Simulation summary

[DFT-PBE] Li1 Na5 O3 (space group Cmme, No. 67): energy of formation = -1.3 eV per atom
[DFT-r2SCAN] Hg1 Te1 (space group I-43d, No. 220): net moment = 0.0 μB per atom
[DFT-r2SCAN] Bi1 Co1 Zr1 (space group F-43m, No. 216): electronic permittivity = 18.64, lowest optical vibration at Γ = 177 cm⁻¹, top vibration frequency = 267 cm⁻¹
[PET-OMAD-S (machine-learned potential)] half-Heusler TiNiGe: shear modulus (Hill average) = 82.63 GPa, Young's modulus (Hill average) = 209.2 GPa, elastic constant C11 = 249.9 GPa, elastic constant C12 = 98.46 GPa, elastic constant C44 = 87.61 GPa, Poisson's ratio (Hill average) = 0.266
[DFT-r2SCAN] Au1 I1 Te2 (space group Pmma, No. 51), (001) biaxial strain, ε = +1.2% (remark: doubtful): density of states within about 0.2 eV of the Fermi level = 0.107 states/eV per atom
[r2SCAN+U] K1 O5 Tc1 V1 (space group P2_1/m, No. 11): volume = 14 Å³ per atom
[r2SCAN with the coupling to phonons] B2 Mo1 Ti1 V1 (space group Pmc2_1, No. 26): Sommerfeld coefficient γ in r2SCAN = 2.96 mJ/(mol K²)
[DFT-r2SCAN] N6 Th3 V2 (space group I4/mmm, No. 139): largest atomic moment = 0.67 μB, magnetisation = 0.00 T, size of the spin polarisation at Fermi level = 0.0 %, lead of parallel spins over the best other order = -17.7 meV per magnetic atom
[r2SCAN+rVV10] Cs2 S4 W1 (space group P3m1, No. 156): volume = 37 Å³ per atom [measured: Cs2 S4 W1 (Pnma): volume 33.20 Å³/atom (170 K, diffraction)]
[DFT-PBE] Fe2 Hf3 O13 Ta2 (space group C2/m, No. 12): largest atomic moment = 3.30 μB, magnetisation = 0.00 T, size of the spin polarisation at Fermi level = 0.0 %
[r2SCAN+U] Cd1 Cr2 O6 Ti1 (space group R3, No. 146): energy of formation = -2.4 eV per atom
[r2SCAN+rVV10] Au1 Cs3 Te2 (space group C2/c, No. 15): density = 5.04 g/cm³, cohesive energy = 2.88 eV/atom
[PW91] ordered Sr0.5Ca0.5F2 (space group P4/mmm, No. 123) (remark: doubtful: it includes the strain energy of another functional's geometry): energy of mixing from CaF2 and SrF2 in the Fm-3m structure = 14.56 meV/atom
[HSE06+D3] B2 O6 U1 (space group C2/c, No. 15): computed least direct gap = 4.92 eV, density = 5.20 g/cm³, energy above competing phases = -45 meV/atom [measured: density 5.1 g/cm³ (calculated from X-ray cell, X-ray diffraction)]
[DFT-r2SCAN] B1 O4 Ta1 (space group I4_1/a, No. 88): computed band gap = 3.6 eV
[GW (G0W0@PBE)] SiC (space group P3m1), +1.5% biaxial strain in the (0001) plane: computed band gap = 1.5 eV [measured: unstrained SiC (phase not stated): band gap 3.26 eV]
[a calculation of effective masses (r2SCAN on HSE06's structure, without spin-orbit coupling)] Al1 Sb1 Se1 Zn1 (space group Cc, No. 9): mean hole mass = 0.75 mₑ, density-of-states mass of the electrons = 0.12 mₑ, electron mass in the lightest direction = 0.11 mₑ, electron mass in the heaviest direction = 0.13 mₑ, electrons' distance to the next band at their edge = 0.54 eV, density-of-states mass of the holes = 1.51 mₑ
[DFT-PBEsol] C1 Ge3 Si4 (space group P-43m, No. 215): bulk modulus = 100 GPa
[r2SCAN+D3(BJ)] ordered GaTe0.25Se0.75 (space group Cm, No. 8), nanosheet, 2 layers thick: cleavage energy = 0.2 J/m²
[r2SCAN+rVV10] As2 Cd2 Ra1 (space group P-3m1, No. 164): computed band gap = 0.5 eV
[DFT-PBEsol] ordered ZnS0.5Se0.5 (space group P3m1, No. 156), (0001) biaxial strain, ε = -0.5%: lattice constant a = 3.855 Å, lattice constant c = 6.391 Å, density = 4.881 g/cm³, mean distance to the nearest neighbour = 2.344 Å, shortest distance from Se to its first shell of neighbours = 2.403 Å, longest distance from Se to its first shell of neighbours = 2.441 Å
[r2SCAN+rVV10] Ac3 S3 Sb1 (space group R3c, No. 161): energy of formation = -2.2 eV per atom
[bond-order (force field)] Te1 Zn1 (space group F-43m, No. 216), under biaxial strain of -1.5% in the (110) plane, other dimensions fixed: energy relative to the unstrained cell = 5.386 meV/atom, mean in-plane stress, positive in tension = -2.191 GPa
[DFT-PBE] BaCuScSe3 (space group Cmcm): density = 5.47 g/cm³, energy above competing phases = -51 meV/atom, cohesive energy = 4.40 eV/atom
[DFT-r2SCAN] KAc(SO4)2 (space group P-42m): energy of formation = -2.3 eV per atom
[DFT-r2SCAN] LiPrPtSn (space group F-43m): energy of formation = -0.6 eV per atom
[DFT-PBE] Nd3Ni2B2N3 (space group I4/mmm): shear modulus = 85.8 GPa, Young's modulus = 218 GPa
[r2SCAN+rVV10] F1 In2 N3 Zn2 (space group P-4m2, No. 115): energy of formation = -0.6 eV per atom
[r2SCAN, intrinsic part, bands filled at 300 K] TlTaTe2 (space group P-6m2): spin Hall conductivity in r2SCAN = 52 ħ/e S/cm, spin Hall conductivity in r2SCAN with the spin along its own flow = 376 ħ/e S/cm
[r2SCAN+rVV10] rock-salt TiN (space group Fm-3m): energy of formation = -2.1 eV per atom [measured: formation enthalpy -336 kJ/mol (NaCl type, 298 K)]
[LDA against the same mixture] Cl5 Rb1 Zr1 (space group C2/m, No. 12), compare: mixture: energy in LDA above the mixture of its competing phases = 44 meV per atom
[DFT-PBEsol] Al3 Pt1 (space group P-6m2, No. 187): mean Fermi velocity = 7.173 10⁵ m/s, shear modulus (Hill average) = 30.17 GPa, Young's modulus (Hill average) = 83.09 GPa, elastic constant C11 = 138.4 GPa, elastic constant C12 = 92.18 GPa, elastic constant C13 = 90.15 GPa